First-principles data

hexagonal Li$_{3}$P (#194), +2% biaxial (11$\bar{2}$0) strain at constant perpendicular cell length; HSEsol; theoretical E$_{g}$ 1.25 eV
BaY$_{2}$Se$_{4}$ (#62); r2SCAN+rVV10; volume per atom 28.7 Å^3/atom
Mo$_{3}$Ni (#221); PET-OMat-S (machine-learned potential); lowest zone-center optical phonon frequency (negative if imaginary) 164.8 cm-1
MnCN2 (Pnma); r2SCAN+rVV10; ρ 3.07 g/cm³; energy relative to competing phases 94 meV/atom; E$_{coh}$ 5.44 eV atom⁻¹
15% BP-alloyed BAs:Be (N_Be = 10^19.25 cm⁻³, T$_{growth}$ = 900 °C, anion share = 0.15); HSE06 (33% exact exchange in cubic BN) defect energies in mass action; log10 hole carrier concentration (cm-3) 19.25; log₁₀ solid solubility (cm⁻³) 18.98; μ − μ$_{sat}$ 0.130 eV
KLiZnSe$_{2}$ (#119); r2SCAN+rVV10; total magnetic moment per atom 0.00 Bohr magnetons per atom
Y$_{2}$AsPO$_{8}$ (#119); DFT (PBEsol); formation energy from the elements -2.81 eV atom⁻¹
LaGaSb$_{2}$ (#20); r2SCAN, with faces that a learned potential relaxed and DFT didn't; nanoparticle formation energy ΔE$_{f}$ at a size of 5 nm, using slab models relaxed only with a machine-learned interatomic potential -0.624 eV atom⁻¹
rock-salt LiBr (#225); DFT (PBE); ν$_{H}$ 0.241; longitudinal acoustic velocity (polycrystalline average) 3.702 km/s; speed of sound (shear waves, polycrystal) 2.163 km/s; elastic Debye temperature θ$_{D}$ 259.2 K [lab value: Poisson's ratio = 0.267 (single crystal, 300 K), longitudinal speed of sound = 3.621 km/s (isotropic speed), transverse speed of sound = 2.059 km/s (rock salt, 300 K, Hill average of single-crystal elastic constants, ultrasonic pulse), Debye temperature = 246.8 K (NaCl structure, from elastic constants, zero pressure)]
TiSn2SSe5 (Cm), sheet, 2 layers; PBE+D3(BJ); cleavage energy E$_{cl}$ 0.39 J m⁻²
LaCoSi (#129); DFT (PBE); ρ 6.23 g/cm³; energy relative to competing phases -71 meV/atom; E$_{coh}$ 5.29 eV atom⁻¹; DOS(E$_{F}$) 0.45 per eV per atom
CaZnSbF (#129); DFT (PBE); formation energy from the elements -1.71 eV atom⁻¹
SnSi5 (I-4m2); PET-MAD-S 1.6 (machine-learned potential); lowest zone-center optical phonon frequency (negative if imaginary) 96.23 cm-1
Li$_{2}$FeInO$_{4}$ (#6); r2SCAN meta-GGA; ρ 4.37 g/cm³; E$_{coh}$ 4.57 eV atom⁻¹
fluorite-type AuGa$_{2}$, uniaxial [001] strain of +2.4%; WC; volume per atom 19.1 Å^3/atom [lab value: unstrained AuGa2 (Fm-3m): volume = 18.57 Å³/atom (diffraction)]
ScSiS (P4/nmm); r2SCAN meta-GGA; total magnetic moment per atom 0.00 Bohr magnetons per atom